Simulation summary

r2SCAN+rVV10 predicts that Mg4In3Bi2 in P-1, #2 has an In 5s PDOS at EF (states/eV/In atom) of 0.12, an In 5p PDOS at EF (states/eV/In atom) of 0.47, a Bi 6s PDOS at EF (states/eV/Bi atom) of 0.035 and a Bi 6p PDOS at EF (states/eV/Bi atom) of 0.41.
r2SCAN+rVV10 gives Sr5As2OSe in Cmc2_1, #36 (T/K = 300) a median group velocity of heat-carrying phonons along the direction of lowest thermal conductivity of 1.3 km/s and a median lifetime of the phonons responsible for heat conduction along the hardest heat-flow direction of 5.9 ps.
r2SCAN with HSE06 band edges gives Pd on Zr's site in ZrO2 in P42/nmc (in the growth that favours it most) a formation energy in the -4 charge state with the Fermi level at the valence band maximum of 16.08 eV.
r²SCAN gives HoPtF7 in P21/c a formation energy of -2.87 eV per atom.
r²SCAN gives Ca2NbWN5 in Cmc21 a binding energy per atom relative to free atoms (SOC included) of 5.79 eV per atom.
r2SCAN + SOC predicts that holes in MgPtF6 in R-3 (remark: The holes are so heavy that they may hop rather than move in bands, which the calculation assumes) has a Seebeck coefficient at 600 K and a carrier concentration of 1e+18 cm⁻³ of 858 uV/K, a Seebeck coefficient at 600 K and a carrier concentration of 1e+19 cm⁻³ of 660 uV/K, a Seebeck coefficient at 600 K and a carrier concentration of 1e+20 cm⁻³ of 461 uV/K and a Seebeck coefficient at 600 K and a carrier concentration of 1e+21 cm⁻³ of 259 uV/K.
r²SCAN predicts that K3ThF7 in Cm, #8 has an electron m* (∥ b) of 0.73 m₀, an electron effective mass at 15° from the c axis of 0.74 m₀ and an electron effective mass at 15° from the normal to the bc plane of 0.78 m₀.
r2SCAN+U gives U2(C2O4)F6·2H2O in C2/c, #15 (T/K = 300) a median group velocity of heat-carrying phonons along the direction of highest thermal conductivity of 2.3 km/s.
r2SCAN+rVV10 gives Cs2SnI5Br in I4mm, #107 a VB1–VB2 splitting of 0.03 eV.
r²SCAN gives Sc6As2PSe3 in C2/m, #12 a Sc 3d orbital occupancy per atom of 1.9, an occupied Sc 3d band centre relative to EF of -3.28 eV, an As 4s orbital occupancy per atom of 1.6, an occupied As 4s band centre relative to EF of -11.66 eV, an As 4p orbital occupancy per atom of 4.1 and an occupied As 4p band centre relative to EF of -3.47 eV.
r2SCAN+U predicts that CuNi2Fe3(PO4)6 in R3 has a site-projected magnetic moment of Cu of -1.09 μ_B.
r²SCAN gives KAcCr2O8 in P-3m1, #164 an energy above the convex hull of 30 meV per atom, an energy of cohesion of 5.22 eV per atom, a density of 3.55 g/cm^3 and a formation energy with SOC of -2.375 eV per atom.
PBEsol+SOC gives nickel orthosilicate spinel a maximum local spin moment of 1.553 μ_B and a maximum on-site orbital magnetic moment (absolute value) of 0.156 μ_B. In experiments on Ni2SiO4 (Pnma), the ordered moment is 2.08 μB (for Ni, the larger of two sites' moments, at 2 K, by neutron diffraction, on a powder).
r2SCAN with HSE06 band edges gives diamond(001) contacted by Nb3Ga2 (remark: this method failed its lab check) an n-type Schottky barrier height of 3.94 eV and a p-type Schottky barrier height of 1.36 eV.
r²SCAN predicts that aluminum arsenate in Cmmm, #65 (remark: without LO-TO splitting) has a highest phonon wavenumber at q = 0 (without LO–TO splitting) of 855 1/cm.
r2SCAN + SOC gives Mn2Ge in P6_3/mmc, #194 a magnetocrystalline anisotropy energy of 0.10 meV per magnetic atom.
r²SCAN gives HfMn2B2 in I4/mmm, #139 a formation energy of -0.54 eV per atom.
r²SCAN gives Pt8Ga3Ge in Pm, #6 a formation energy of -0.52 eV per atom.
r²SCAN gives Ti5Al in P-62m, #189 an elastic stiffness constant C11 of 208 GPa, an elastic stiffness constant C12 of 76.2 GPa, an elastic stiffness constant C13 of 73.5 GPa, an elastic stiffness constant C33 of 219 GPa and an elastic stiffness constant C44 of 67.6 GPa.
HSE06+D3 predicts that magnesium hydride in Cmce, #64 has a formation energy of -0.17 eV per atom. Experimentally, MgH2 (rutile type, P42/mnm) has a formation enthalpy of -74.5 kJ/mol (298 K).
r²SCAN gives MnNi2 (1 1 3) in P4/mmm, #123 (remark: on (113), next to Mn and Ni) a final-state energy for CH4 dissociation onto adjacent sites (r2SCAN) of -0.06 eV.
r²SCAN gives La3Ni2Rh2As4 in P-3m1, #164 an unscreened Drude plasma energy of 3.28 eV, a smallest eigenvalue of the unscreened plasma frequency tensor of 0.59 eV, an energy of the lowest-lying plasmon of 14.71 eV, an absorptance averaged over the solar spectrum in the opaque limit of 52 %, a visible transmittance T_vis at a film thickness of 10 nm of 34 % and a hyperbolic bandwidth of 0.33 eV.
r2SCAN shifted to the HSE06 gap gives EuAt2·2H2O in C2/c a n∞ of 1.96, an ε∞ of 3.83, a n(589 nm) of 2.01, a Δn (long-wavelength limit) of 0.044, a 589 nm birefringence of 0.045 and a Vd of 25.
r²SCAN predicts that AuPu(PO4)2 in C2/m, #12 has a Fermi-level DOS including spin-orbit effects of 0.31 per eV per atom.
r²SCAN predicts that KGaGe in P-6m2, #187 has an electron effective mass m* of 0.49 m₀.
r2SCAN+U predicts that MgMo2O4 (1 0 0) in Fd-3m, #227 (remark: may be polar) has a γ_surf of 1.89 J/m^2.
r²SCAN predicts that BaPdAs2 in Cmcm, #63 has a hyperbolic bandwidth of 0.00 eV and an average interband contribution to Im(ε) in the 800–2500 nm range of 24.
r2SCAN+rVV10 predicts that Cmcm NiB(111) on P-31m CdAs2O6(10-11) has a minimum distance across the interface d_min of 1.32 Å and a potential step due to the interface dipole of -0.35 eV.
r²SCAN gives Fe3Ge2 (10-11) in R-3m, #166 (top layer FeGe, then Ge) a magnetic moment within the atomic spheres of the uppermost Fe atoms of 2.81 μ_B.
r²SCAN gives Hf3TaMn8 in P1 an unsigned on-site spin magnetic moment (Ta, w/ SOC) of 0.17 μ_B and an unsigned on-site spin magnetic moment (Mn, w/ SOC) of 3.02 μ_B.
r²SCAN predicts that Rb2LiGdF6 in Fm-3m has a hole effective density of states (Nv) at 300 K of 2.4e+21 per cm³, a valence-band separation Ev1 − Ev2 within the VBM spin channel of 0.00 eV and an absolute energy difference between the majority- and minority-spin VBMs of 0.72 eV.
evGW0@r2SCAN gives InGa7Te3Se5 in P3m1 a computed band-gap energy of 1.44 eV.